Calculated properties

| Compound | Symmetry | Case | Method | Remark | Result | observed |
|---|---|---|---|---|---|---|
| PtNiSi | P4/nmm | - | PET-OMat-S (machine-learned potential) | - | elastic tensor component C44 56.35 GPa; Poisson's ratio from the Hill-averaged bulk and shear moduli 0.364; longitudinal wave speed c_L in a polycrystal 4.916 km/s; polycrystalline shear wave velocity 2.271 km/s; Debye temperature derived from elastic moduli 324.8 K | - |
| LiBaAs | P-6m2 | C on As's site | r2SCAN+rVV10 with HSE06 band edges | - | PL FWHM (300 K, hole capture, initial charge -1) 0.32 eV | - |
| Cd2STe | P3m1, No. 156 | - | DFT (PBEsol) | - | softest optical mode frequency at q = 0 (negative if unstable) 22.76 cm^-1 | - |
| NaBi(SeO4)2 | C2/m, No. 12 | - | r2SCAN shifted to the HSE06 gap+SOC | - | static index of refraction (electronic only) 1.84; electronic dielectric constant 3.38; index of refraction at 589 nm 1.89; long-wavelength refractive-index anisotropy 0.046; birefringence value (Δn) at λ = 589 nm 0.047; Abbe value 24 | - |
| Y2AlN3 | P-3m1, No. 164 | using the Sc2AlN3 cell parameters | PET-MAD-S 1.6 (machine-learned potential) | - | elastic tensor component C44 244.4 GPa; Poisson's ratio from the Hill-averaged bulk and shear moduli 0.274; longitudinal wave speed c_L in a polycrystal 9.585 km/s; polycrystalline shear wave velocity 5.346 km/s; Debye temperature derived from elastic moduli 815.5 K | - |
| BiSb3 | R-3m, No. 166 | - | r2SCAN+rVV10 | - | C11 91.3 GPa; C12 26.6 GPa; C13 24.4 GPa; C33 36.6 GPa; C44 28.3 GPa; C14 17.4 GPa | - |
| FeNi4 | Immm, No. 71 | - | r2SCAN meta-GGA | - | net magnetization 1.16 μB/atom | Fe0.2Ni0.8 (alloy, Fm-3m): saturation moment per atom = 1.06 μB (magnetization below 5 K) |
| AlRh2O6 | P4_2/mnm, No. 136 | - | r2SCAN meta-GGA | - | cell volume per atom 9.9 A^3/atom | - |
| YZnAl2 | Cmcm, No. 63 | - | r2SCAN meta-GGA | - | interband ε_2 at 0.5 eV 48; interband ε_2 at 0.75 eV 48; interband ε_2 at 1 eV 35; interband ε_2 at 1.25 eV 30; interband ε_2 at 1.5 eV 25; interband ε_2 at 2 eV 22 | - |
| Ca2NiVO6 | P21/m | - | r2SCAN+U | - | Fermi-level density of states 0.15 per eV per atom | - |
| VMo2 | P21/m | - | DFT (PBEsol) | without LO-TO splitting | top zone-centre optical mode 277 cm^-1 | - |
| ThPaV2O8 | I-4, No. 82 | - | r2SCAN+U shifted to the HSE06 gap | - | refractive index for 589 nm light polarised normal to the c axis 2.46; RI at 589 nm (along c) 2.49 | - |